Cs₂GeP₂ (#72), -1.2% biaxial strain parallel to (100) by HSEsol+SOC (remark: without LO-TO splitting) -> highest Γ-point phonon frequency 380 cm-1
titanium monoselenide (#194), lattice parameters set to TiPo values by DFT-r2SCAN (remark: without LO-TO splitting) -> highest Γ-point phonon frequency 121 cm-1
Ti₂ZrO₆ (#8), pressurized to 10 GPa by r2SCAN+D3(BJ) (remark: without LO-TO splitting) -> highest Γ-point phonon frequency 853 cm-1
cinnabar cadmium telluride (#152), +2.4% (101̄0) biaxial strain, out-of-plane dimension fixed by DFT-r2SCAN (remark: without LO-TO splitting) -> highest Γ-point phonon frequency 143 cm-1; vs experimental value: unstrained CdTe (F-43m): highest zone-centre phonon 141 cm⁻¹ (Raman scattering)
BaPt2Cd2 (I4/mmm), at 3 GPa by DFT-HSE06 (remark: without LO-TO splitting) -> highest Γ-point phonon frequency 155 cm-1
BaGeAs₂O₈ (#12) by DFT-PBEsol (remark: without LO-TO splitting) -> highest Γ-point phonon frequency 896 cm-1
WTiO₅ (#8) by PET-OMat-S (machine-learned potential) (remark: without LO-TO splitting) -> highest Γ-point phonon frequency 825 cm-1
GaNa₃P₂O₈ (#12) by DFT-PBEsol (remark: without LO-TO splitting) -> highest Γ-point phonon frequency 1156 cm-1
BeTe (F-43m), -2.25% uniaxial strain along [110], other dimensions held by PET-OMat-S (machine-learned potential) (remark: without LO-TO splitting) -> highest Γ-point phonon frequency 478 cm-1; vs experimental value: BeTe (F-43m): highest zone-centre phonon 461 cm⁻¹ (film, Raman scattering)
Sn₃Sc₅ (#193) by DFT-r2SCAN (remark: without LO-TO splitting) -> highest Γ-point phonon frequency 281 cm-1
CuTaSi (#194) by HSE12s (remark: without LO-TO splitting) -> highest Γ-point phonon frequency 448 cm-1
TaZrSeTe₃ (#156) by r2SCAN+D3(BJ) (remark: without LO-TO splitting) -> highest Γ-point phonon frequency 256 cm-1
AuLaO₂ (#194) by DFT-r2SCAN (remark: without LO-TO splitting) -> highest Γ-point phonon frequency 655 cm-1
Rh₂MgSrN₂ (#123) by PET-OMAD-S (machine-learned potential) (remark: without LO-TO splitting) -> highest Γ-point phonon frequency 802 cm-1
VAlO₃ (#11) by r2SCAN+U (remark: without LO-TO splitting) -> highest Γ-point phonon frequency 865 cm-1
TiHf₂Te₆ (#148) by optB88-vdW (remark: without LO-TO splitting) -> highest Γ-point phonon frequency 207 cm-1
SrLaNiO4 (Cmcm) by r2SCAN+U (remark: without LO-TO splitting) -> highest Γ-point phonon frequency 631 cm-1
Cd₄Sn₂SeTe₅ (#156), lattice parameters set to Sn₂Ge₄SeTe₅ values by DFT-r2SCAN (remark: without LO-TO splitting) -> highest Γ-point phonon frequency 141 cm-1
Sn₂In₄TeS (#82), lattice parameters set to Ga₄Sn₂TeS values by PET-MAD-S 1.6 (machine-learned potential) (remark: without LO-TO splitting) -> highest Γ-point phonon frequency 308 cm-1
Cu₄TiMg (#216), lattice parameters set to MgHfCu₄ values by optPBE-vdW (remark: without LO-TO splitting) -> highest Γ-point phonon frequency 298 cm-1
ThSrP₂ (#141) by r2SCAN+rVV10 (remark: without LO-TO splitting) -> highest Γ-point phonon frequency 264 cm-1
vanadium pentoxide (#2) by DFT-r2SCAN (remark: without LO-TO splitting) -> highest Γ-point phonon frequency 979 cm-1; vs experimental value: V2O5 (Pmmn): highest zone-centre phonon 992 cm⁻¹ (Raman spectroscopy)
AlIn₄CuSe₈ (#111) by DFT (LDA) (remark: without LO-TO splitting) -> highest Γ-point phonon frequency 364 cm-1
Cd3Hg2Se5 (R3m), +0.5% biaxial strain in the (10-10) plane by DFT-r2SCAN (remark: without LO-TO splitting) -> highest Γ-point phonon frequency 191 cm-1